| formula | symmetry | system | measured | method | remark | result |
|---|---|---|---|---|---|---|
| Ta3Mo2WB6 | C2 | - | - | r2SCAN+SOC | - | volume per atom 11 Å³ per atom |
| WNi4 | I4/m | - | volume 11.67 Å³/atom (diffraction) | MACE-MPA-0 (machine-learned potential) | - | volume per atom 12 Å³ per atom |
| LaYO4 | Cm | - | - | MACE-MPA-0+D3(BJ) (machine-learned potential) | - | volume per atom 14 Å³ per atom |
| Ca3Pt2As3 | Cmcm | - | - | r²SCAN | - | real permittivity ε′ at 633 nm 7.7; ε2 at 633 nm 14 |
| 2H-tungsten(IV) selenide | - | aluminum interstitial, defect formation energy minimized over growth conditions | - | r2SCAN+rVV10 with HSE06 band edges | further charges may be stable | ΔHf (EF = E_VBM + Eg/2) 3.50 eV |
| ZrV6Ga6 | Immm | - | - | r²SCAN | - | Weiss temperature -238 K |
| moganite-type aluminium orthophosphate | P2/c | - | - | r²SCAN | - | avg. Bader charge (Al) 2.60 e; avg. Bader charge (P) 3.94 e; avg. Bader charge (O) -1.64 e |
| Pb2OClF (001) (Cmme) with a PbS (100) (Fm-3m) overlayer, lattice match 2 | - | - | - | r2SCAN+rVV10 with HSE06 band edges | - | barrier height for holes going from the film to the substrate 2.37 eV; barrier height for electrons going from the substrate to the film -0.525 eV |
| IrAsP | P21/c | - | - | r²SCAN | - | first-neighbor distance r(Ir–P) 2.32 Å; first-neighbor distance r(As–P) 2.35 Å |
| Pd4Co3CuO8 | R-3m | - | - | GGA-PBEsol | - | N(E) within ~0.4 eV of EF 0.494 states/eV per atom; DOS spin polarization near EF -12.44 %; largest local spin magnetic moment μ_spin 0.652 Bohr magnetons; alloy formation enthalpy from the R-3m parent compounds PdCoO2 and PdCuO2 3.034 meV per atom |
| Ba2PdUS6 | C2/m | - | - | r2SCAN+rVV10 | - | density-of-states mass of conduction electrons 10 m_e; CB effective density of states at 300 K 7.9e+20 cm⁻³; energy separation between the two lowest conduction bands 0.08 eV; effective mass (holes) 1.9 m_e; hole density-of-states effective mass 4.2 m_e; valence band effective density of states Nv at 300 K 2.2e+20 cm⁻³ |
| Cs3Rb2KH6 | C2/m | - | - | r2SCAN+rVV10 | - | avg. Bader charge (Cs) 0.75 e; avg. Bader charge (Rb) 0.77 e; avg. Bader charge (K) 0.80 e; avg. Bader charge (H) -0.77 e |